Simulation summary

ScRuAs [P-62m]
functional: r2SCAN
unscreened plasma energy of free electrons: 3.84 eV
least unscreened plasma energy over polarisations: 1.43 eV
lowest plasmon: 20.26 eV
sunlight absorbed by an opaque piece: 48 %
daylight through a 10 nm film: 24 %
width of hyperbolic range: 0.78 eV

MgTe (magnesium telluride) [F-43m]
functional: HSE06
net magnetic moment: 0.00 μB per atom

Li3CaGa2 [C2/m]
functional: r2SCAN
bulk modulus: 32 GPa

MoPt3 [Pmmn], biaxially strained by -0.8% in the (100) plane
functional: MEAM (force field)
lowest optical phonon at the zone centre (negative if imaginary): 59.40 cm⁻¹

MgSi2O5 [Cmme]
functional: r2SCAN
static dielectric constant: 4.1

AcTl2O [P4/nmm]
functional: r2SCAN+rVV10
mean Bader charge (Ac): 2.06 e
mean Bader charge (Tl): -0.30 e
mean Bader charge (O): -1.46 e

BaGa4Te7 [Pmn21]
functional: r2SCAN+rVV10
gap slope with pressure: -179 meV/GPa
calculated gap slope with log volume: 4.24 eV
calculated least direct gap slope with log volume: 4.17 eV
hydrostatic bulk modulus: 23.7 GPa

FeO (iron monoxide) [C2/c]
functional: HSE06
sizes of the largest moments within atomic spheres (Fe): 3.40 μB
measured: FeO (Fm-3m): ordered moment 4.03 μB (for Fe, for the composition Fe₀.₉₉O, at 8 K, by neutron diffraction, on a powder)

Cu5Ag [P4/mmm]
functional: r2SCAN
nearest neighbours (Cu–Cu): 2.50 Å
nearest neighbours (Ag–Ag): 2.67 Å

tetragonal barium metatitanate [P4mm], point defect V_Ba^{0}, Ba-rich limit
functional: r2SCAN
formation energy: 9.22 eV

K2AgRhH6 [P-3m1]
functional: G0W0+BSE
refractive index at 589 nm with excitons: 1.964

CaNiGe2O6 [C2/c], at 300 K
functional: r2SCAN+U
frequency below which heat is carried in 100 nm grains (50%): 88 cm-1
frequency below which heat is carried in 100 nm grains (90%): 231 cm-1

Mg2CdHg4S7 [R3m]
functional: r2SCAN
volume: 25.0 Å³ per atom

FeCo2Sn [P4/mmm]
functional: PBEsol
bulk modulus: 173 GPa

GaAl2Sb3 [Cc], temperature: 600 K
functional: r2SCAN+rVV10
lattice thermal conductivity (a): 17 W/(m K)
lattice thermal conductivity (b): 17 W/(m K)
lattice thermal conductivity (c): 17 W/(m K)

Cu5Au6Zn [Immm]
functional: r2SCAN
interband ε2 (3 eV): 7.1
interband ε2 (5 eV): 4.8